Task: estimate the r²SCAN+rVV10 result for Cs₄Os₂OCl₁₀ (space group Pbca).
Answer: average QTAIM atomic volume of Cs 36.0 Å³, average QTAIM atomic volume of Os 13.6 Å³, average QTAIM atomic volume of O 12.0 Å³ and average QTAIM atomic volume of Cl 29.3 Å³

Task: estimate the r²SCAN+rVV10 result for WC(112̄0) on top of GdTaO₄(001) (remark: this method failed a lab check: work of separation).
Answer: separation work 2.37 J m⁻²

Q: What does DFT (PBEsol) give for delafossite silver indium oxide (space group R3̄m) (-2.4% uniaxial strain along [1-100])?
A: The theoretical min. direct gap is 0.982 eV.
In the lab, unstrained AgInO2 (3-layer polytype, R-3m) shows a smallest direct gap of 3.0 eV (powder, diffuse reflectance).

Task: estimate the r²SCAN+rVV10 shifted to the HSE06 gap result for CdAsSe₂Cl (space group C2/m).
Answer: refractive index n (λ → ∞) 3.03, high-frequency dielectric constant 9.20, optical constant n at 589 nm 3.69, zero-frequency electronic birefringence Δn(0) 0.805, Δn(589 nm) 1.468 and absorption threshold for vertical transitions at α = 1 μm⁻¹ 2.02 eV

Task: estimate the LDA (VWN) result for Ba₄Zn₂Al (space group R3̄m).
Answer: density of electronic states g(E) within roughly 0.2 eV on either side of the Fermi level 0.972 states/eV per atom

Q: What does r²SCAN with HSE06 band edges give for an interstitial hydrogen atom in Ca₃MgO₄ (space group Cmmm)?
A: The (-/+) transition level above the valence band is 3.73 eV and the (-/+) transition level below the conduction band is 1.89 eV.

Task: estimate the r2SCAN meta-GGA result for Ni₂PdPtGe₂ (space group P4mm).
Answer: interband ε_2 at 3 eV 13 and interband ε_2 at 5 eV 8.4

Q: What does r²SCAN+rVV10 give for CeIClF (space group R3m)?
A: The V/N is 26.9 Å³ per atom.